DFT results

rocksalt MgS in Fm-3m, -1% isotropic strain within the (001) plane | MS2 | volume 17 Å^3/atom; vs experiment: unstrained MgS (Fm-3m): volume = 17.61 Å³/atom (diffraction)
ReOs9 in R3m | r2SCAN | density ρ 22.37 g cm⁻³ | energy relative to competing phases 50 meV per atom | crystal binding energy relative to isolated atoms 8.05 eV atom⁻¹ | density of states at the Fermi level 0.58 per eV per atom
γ-TiAl in P4/mmm | LDA | wavenumber of the lowest-lying optical phonon at the Brillouin zone centre (negative if imaginary) 274.0 cm⁻¹
MgZn2O3 in I-4m2, +2% isotropic strain within the (100) plane | PBEsol | volume 12 Å^3/atom
Ni10Rh3H5 in C2/m | r2SCAN | density ρ 9.29 g cm⁻³ | energy relative to competing phases 64 meV per atom | crystal binding energy relative to isolated atoms 4.09 eV atom⁻¹ | density of states at the Fermi level 0.98 per eV per atom
PbBiSe2F in Pnma | r²SCAN+rVV10 | formation energy from the elements -1.1 eV atom⁻¹
CaHfO2(OH)2 in Fdd2 | r²SCAN+rVV10 | bulk modulus B0 131 GPa
SrNi3Ge2 in P63/mmc | r2SCAN | density ρ 6.83 g cm⁻³ | crystal binding energy relative to isolated atoms 4.37 eV atom⁻¹ | density of states at the Fermi level 0.43 per eV per atom
ZrSiC2 in P3m1, -1.2% axial strain in the [11-20] direction | PBEsol | VRH Poisson's ratio 0.365 | polycrystalline P-wave velocity 7.189 km/s | polycrystalline shear wave velocity 3.315 km/s | Debye temperature derived from elastic moduli 471.5 K
cubic CaF2 | PBEsol | calculated energy gap 7.2 eV; vs experiment: band gap = 12.5 eV
PrOI in P4/nmm | r²SCAN+D4 (remark: 4f moments left out) | total magnetic moment per atom 0.0 μ_B/atom
In3I2Br in P-3m1 | DD-r²SCANH with spin-orbit coupling | calculated energy gap 1.7 eV
K2YScO4 in P2/m | r2SCAN | electronic contribution to the dielectric constant 3.48 | lowest zone-centre optical mode frequency 107 cm⁻¹ | highest Γ-point phonon frequency including LO–TO splitting 584 cm⁻¹ | lowest polar phonon frequency 107 cm⁻¹ | Δn(0) 2.10
YbIrB4 in Cmmm | r2SCAN | total magnetic moment per atom 0.0 μ_B/atom
ordered GaP0.75As0.25 in R3m | PBEsol | volume 21 Å^3/atom
Rb2HgO2 in I4/mmm, in the Cs2HgO2 lattice | PBE | electron effective mass m* 0.67 m0
ScAlCO in P63mc, gap: HSE06, wavelength: 589, thickness: 500 | r²SCAN+rVV10 with independent particles and HSE06's gap, at 589 nm | index of refraction at λ = 589 nm (if hν is below the direct bandgap) 2.72 | birefringence at 589 nm (if below the direct band gap) 0.295
Y2C in R-3m, -3% uniaxial strain along [0001] | r2SCAN | volume 23 Å^3/atom; vs experiment: unstrained Y2C (R-3m): volume = 22.71 Å³/atom (diffraction)
fcc Ir in Fm-3m, at 2.5 GPa | PET-OMAD-S (machine-learned potential) | volume 14 Å^3/atom; vs experiment: Ir (Fm-3m) at ambient pressure: volume = 14.15 Å³/atom (diffraction)
CoOsSbO6 in P42nm | r2SCAN | total magnetic moment per atom 0.1 μ_B/atom
LiBGeO4 in I-4 | r²SCAN+D3(BJ) (remark: doubtful) | directionally averaged hole effective mass (harmonic mean) 3.733 m0
TiMoS2Se2 in P3m1, As substituting for Se (next to 3 Ti), 1 in 8 | rev-vdW-DF2 | energy of substitution 1.6 eV
fluorite-type SrCl2 | r2SCAN | calculated minimum direct band gap 5.995 eV; vs experiment: band gap = 7.5 eV
KLi6BiO6 in R-3m | HSE06 | calculated direct band gap 3.56 eV | density ρ 4.34 g cm⁻³ | energy relative to competing phases -61 meV per atom
B3 AlAs, biaxially strained by -2.4% in the (110) plane, cell otherwise fixed | PBEsol | average nearest-neighbour interatomic distance 2.412 Å | shortest Al–neighbor distance in the first coordination shell 2.412 Å | d_max from Al to its first coordination shell 2.424 Å
LaAuGa in P63/mmc | r2SCAN | density of electronic states g(E) within roughly 0.2 eV on either side of the Fermi level 0.747 states/eV per atom
CoF3 in C2/m | PBE+U | calculated direct band gap 2.04 eV
(11-20)-oriented Sn2CGe surface in P3m1, film thickness 3.9 Å | PBEsol | VBM depth below vacuum 4.2 eV
Na2MnS2 in Ibam | r2SCAN | density ρ 2.59 g cm⁻³ | crystal binding energy relative to isolated atoms 3.53 eV atom⁻¹
CuGa2Te3I in Cm | HSE06 | calculated direct band gap 1.37 eV
SiC in R-3m | PBE | formation energy from the elements -0.1 eV atom⁻¹; vs experiment: SiC (phase not stated): formation enthalpy = -65.3 kJ/mol (298 K)
L12 TiZn3 in Pm-3m | PBE | wavenumber of the lowest-lying optical phonon at the Brillouin zone centre (negative if imaginary) 136.1 cm⁻¹